{"formula": "delta-Ni₅Ga₃", "experiment": "volume 11.92 Å³/atom (diffraction)", "xc": "DFT-PBEsol", "cell volume per atom [Å³/atom]": 11.4}
{"formula": "cubic CuNbF₆", "sg": "Fm3̄m, No. 225", "xc": "SevenNet-l3i5+D3(BJ) (machine-learned potential)", "cell volume per atom [Å³/atom]": 17.2}
{"formula": "trigonal IrSF", "sg": "P3m1, No. 156", "xc": "rVV10", "cell volume per atom [Å³/atom]": 15.8}
{"formula": "UVF6", "sg": "Fm-3m", "xc": "r2SCAN+U", "cell volume per atom [Å³/atom]": 19.3}
{"formula": "monoclinic lithium aluminum tetrafluoride", "sg": "C2/c, No. 15", "xc": "DFT-r2SCAN", "cell volume per atom [Å³/atom]": 11.7}
{"formula": "tetragonal HfAu₄Zn₃", "sg": "P4/mmm, No. 123", "xc": "DFT-r2SCAN", "cell volume per atom [Å³/atom]": 16.7}
{"formula": "orthorhombic Mg₁₁In₁₃", "sg": "Cmmm, No. 65", "xc": "DFT-r2SCAN", "cell volume per atom [Å³/atom]": 23.0}
{"formula": "orthorhombic MnCr₅", "sg": "Cmmm, No. 65", "xc": "mBEEF", "cell volume per atom [Å³/atom]": 10.8}